| Formula | Space group | Case | measured | Method | Remark | Result |
|---|---|---|---|---|---|---|
| Mn2 O8 S1 Se1 | Amm2 | - | - | DFT-PBEsol | - | hole eff. mass (directional harmonic avg.) 1.126 m₀; maximum spin magnetic moment on a single atom 4.479 μ_B |
| tetragonal CaC2 | - | - | formation enthalpy = -59.8 kJ/mol (C11, 298 K) | DFT-PBEsol | - | heat of formation 0.1 eV/atom |
| Sc2GaN3 | I4/mmm | -1.5% uniaxial strain along [001] | - | mBJ | doubtful | me* 0.40 m₀ |
| Ge1 I3 Rb1 | P212121 | - | - | r2SCAN+rVV10 | - | compression modulus 13 GPa |
| As3 S1 Th2 | P4mm | - | - | DFT-r2SCAN | - | net magnetization 0.0 μB/atom |
| Al1 B1 Cs2 H8 O8 | P-4 | gap: G0W0 | - | the Bethe-Salpeter equation (on r2SCAN's bands, from G0W0's gap) | - | calculated energy of the lowest optically active exciton (with Eg from G0W0) 7.51 eV |
| elpasolite Na2LiAlH6 | - | - | - | DFT-r2SCAN | - | net magnetization 0.0 μB/atom |
| Fe3 O6 V1 | C2/m | - | - | r2SCAN+U | - | calculated Eg (direct) 0.96 eV |
| C1 Hf1 W1 | P3m1 | - | - | PET-MAD-S 1.6 (machine-learned potential) | - | mean atomic volume 14 Å³/atom |
| Sb1 Y1 Zr1 | I4/mmm | face: (0 0 1) | - | r2SCAN+rVV10, with faces that a learned potential relaxed and DFT didn't | - | 5 nm particle formation energy from slabs optimized with a machine learning potential rather than DFT -0.682 eV/atom |
| NiMo | Pm-3m | - | - | DFT-PBEsol | doubtful: the cell is unstable against strain in DFT | elastic stiffness coefficient c11 109.3 GPa; elastic stiffness coefficient c12 330.7 GPa; elastic stiffness coefficient c44 88.40 GPa |
| Ba2LaTaO6 | C2/m | - | - | at 0 K, the Pockels tensor | - | maximum rij^S 0.00 pm/V; highest ratio of constant-strain n³r to relative permittivity along the field 0.00 pm/V; clamped Pockels figure of merit n³r maximised over direction 0.0 pm/V |
| Ga1 Mo4 Se4 Te4 | F-43m | - | - | DFT-PBE | - | calculated density 6.80 g/cc; E_compound − E_competing phases 15 meV/atom; cohesion energy 4.15 eV/atom; N(EF) 1.02 per eV per atom |
| Mg1 O1 | - | -1.6% uniaxial strain along [001] | - | rev-vdW-DF2 | - | me* 0.35 m₀ |
| Ir4Be3B | Cmmm | - | - | DFT-PBE | - | mean atomic volume 11 Å³/atom |
| MgHCl | Pnma | - | - | DFT-r2SCAN | - | heat of formation -1.2 eV/atom |
| Mn1 O5 Sr4 | R-3m | - | - | r2SCAN+U | - | mean atomic volume 16 Å³/atom |
| B2 Mn1 | P6/mmm | - | ordered moment = 2.6 μB (powder, for Mn, neutron diffraction) | DFT-PBEsol | - | N(E) within ~0.4 eV of EF 0.259 states/eV per atom; maximum spin magnetic moment on a single atom 2.121 μ_B |
| B1 N1 | P-6m2 | -3% biaxial strain in the (0001) plane | unstrained B1 N1 (P-6m2): optical gap = 6.04 eV (deep-UV cryogenic micro-photoluminescence of the exciton) | GW (G0W0 from PBE) | - | calculated bandgap energy 6.2 eV |
| CsK2 | P63/mmc | -2% biaxial strain in the (0001) plane | - | DFT-PBEsol | doubtful | energy relative to the unstrained structure 3.185 meV/atom |
| ZrSiTe | P4/nmm | - | - | r2SCAN+rVV10 | - | photon-energy span of the hyperbolic band 0.18 eV; chroma 3; CIE L* 69; CIELAB red–green component -2; b* component in CIE L*a*b* color space -3; minimum plasma energy over polarizations 1.38 eV |
| S1 V1 | P63/mmc | - | density = 4.89 g/cm³ (hexagonal, theoretical density) | r2SCAN+rVV10 | - | calculated density 4.46 g/cc; cohesion energy 5.34 eV/atom |
| Al1 Hf2 | I4/mcm | on the lattice of Hf2Ni | - | DFT-PBEsol | - | intrinsic resistivity at 300 K 32 μΩ-cm |
| Br5 Cs2 Pd1 | I4/mmm | - | - | r2SCAN+rVV10 | - | mean atomic volume 36 Å³/atom |
| Br1 O1 Sm1 | P4/nmm | - | formation enthalpy = -941.3 kJ/mol, or -3.252 eV per atom (with estimated heat capacities, at 298 K, by Knudsen effusion) | r2SCAN+rVV10 | - | heat of formation -3.3 eV/atom |
| TiMo | Cmmm | - | - | DFT-r2SCAN | - | calculated density 7.48 g/cc; cohesion energy 5.25 eV/atom; N(EF) 1.33 per eV per atom |
| Co2 Cr1 O6 Ta1 | R3 | - | - | r2SCAN+U | - | mean atomic volume 11 Å³/atom |
| B1 PbSe | - | - | Poisson's ratio = 0.29 (300 K, from measured sound speeds, ultrasonic pulse-echo), longitudinal speed of sound = 3220 m/s (NaCl type), transverse speed of sound = 1760 m/s (NaCl type), Debye temperature = 138 K (cubic, single crystal) | DFT-PBEsol | - | Poisson's ratio (Voigt–Reuss–Hill average) 0.263; vL (polycrystal) 3.360 km s⁻¹; speed of sound (shear waves, polycrystal) 1.905 km s⁻¹; elastic Debye temperature θD 206.6 K |
| La2MgGeO6 | R-3 | - | - | DFT-r2SCAN | - | calculated density 6.66 g/cc; E_compound − E_competing phases -22 meV/atom; cohesion energy 6.17 eV/atom |
| Al2 Ca1 Ge2 | P-3m1 | - | - | DFT-r2SCAN | - | heat of formation -0.5 eV/atom |
| Pb2 S3 Se3 Sn2 | C2/m | - | - | PBE+D3(BJ) | - | N(E) within ~0.2 eV of EF 0.452 states/eV per atom |
| Al1 As1 B1 N1 | R3m | - | - | DFT-PBEsol | - | lowest zone-center optical phonon frequency (negative if imaginary) 151.5 1/cm |